Computed values

Experiment gives LiFePO4 (Pnma) a formation enthalpy of -1616 kJ/mol, or -2.393 eV/atom (high-temperature drop calorimetry). At the r2SCAN+U level, orthorhombic lithium ferrophosphate (Pnma) shows a formation energy per atom of -2.36 eV atom⁻¹.
At the rev-vdW-DF2 level, monoclinic As$_2$SSe$_2$ (C2/m) (at 2 GPa) (remark: doubtful) shows a threshold energy for strong absorption (10 per micrometer) of 1.065 eV and an extinction coefficient at 589 nm of 3.243.
At the r2SCAN level, AuIr(SO4)2 (C2/m) shows a cell volume per atom of 14.1 Å³ per atom.
According to r2SCAN, monoclinic Ca$_2$RuIrO$_6$ (C2/m) has an a-axis lattice constant of 9.809 Å, a cell parameter along the b axis of 3.160 Å, a lattice parameter c of 7.309 Å, a volumetric mass density of 6.882 g/cc, a ⟨d$_{NN}$⟩ of 2.069 Å and a cell angle beta (conventional cell) of 90.05 degrees.
According to r2SCAN, monoclinic Ca$_2$CuAuN (P2$_1$/m) has a n(Cu 3d) per atom summed over filled states of 9.7, a centre of gravity of the occupied Cu 3d states with respect to the Fermi energy of -3.19 eV, a n(Au 5d) per atom summed over filled states of 9.8, a centre of gravity of the occupied Au 5d states with respect to the Fermi energy of -4.96 eV, a n(N 2p) per atom summed over filled states of 4.8 and a centre of gravity of the occupied N 2p states with respect to the Fermi energy of -2.82 eV.
Experimentally, Fe2TiSi (full Heusler L2_1, Fm-3m) has a band gap of 0.4 eV (film, 300 K, optical absorption). At the HSE06 level, Fe2TiSi (Fm-3m) shows a calculated energy band gap of 1.93 eV.
At the r2SCAN+rVV10 level, rhombohedral Ba$_2$BiBr (R$\bar{3}$m) shows a calculated energy band gap of 0.99 eV.
According to r2SCAN shifted to the HSE06 gap, cubic HgGa$_2$O$_4$ (Fd$\bar{3}$m) has a direct absorption coefficient at 589 nm of 0.00 per μm and an ideal solar cell efficiency for a 0.5 μm thick absorber with direct absorption only of 17.9 %.
According to r2SCAN+U shifted to the HSE06 gap, monoclinic Ba$_2$CuMnAl$_2$F$_{14}$ (C2/c) has a n(589 nm) at 9° from the a axis of 1.47, a refractive index along the b axis at 589 nm of 1.48 and a refractive index at 589 nm nearly normal to the ab plane of 1.51.
At the r2SCAN level, monoclinic Ag$_2$ZnF$_6$ (P2$_1$/c) shows an EFG V$_{zz}$ (Ag) of -18.0 ×10²¹ V/m², an electric field gradient asymmetry η at the silver nucleus of 0.30, an EFG V$_{zz}$ (Zn) of 4.79 ×10²¹ V/m², an electric field gradient asymmetry η at the zinc nucleus of 0.59, a size of the Zn NMR quadrupolar coupling C$_Q$ of 14.1 MHz and a highest ν$_{NQR}$(Zn) of 4.00 MHz.
At the DD-RSH-CAM level, S on Cd's site in wurtzite CdS (P63mc) (remark: further charges may be stable) shows an E$_{ZPL}$ (electron capture, initial charge +1) of 1.74 eV, a d$_{FC}$ (electron capture, initial charge state +1) of 0.58 eV, a mean phonon energy of the q → q − 1 electron-capture transition with q = +1 of 24 meV, a classical electron capture barrier for charge state +1 of 0.59 eV, a peak emission energy E$_{em}$ for electron capture at charge +1 (if radiative) of 1.16 eV and a photoluminescence linewidth at 300 K for recombination of a conduction-band electron with the defect in charge state +1 of 0.42 eV.
According to r2SCAN+rVV10, orthorhombic RbNaVTe$_3$ (Cmcm) has an EFG V$_{zz}$ (Rb) of -2.57 ×10²¹ V/m², an electric field gradient asymmetry η at the rubidium nucleus of 0.70, a size of the Rb NMR quadrupolar coupling C$_Q$ of 8.30 MHz, a highest ν$_{NQR}$(Rb) of 4.48 MHz, an EFG V$_{zz}$ (Na) of 0.46 ×10²¹ V/m² and an electric field gradient asymmetry η at the sodium nucleus of 0.44.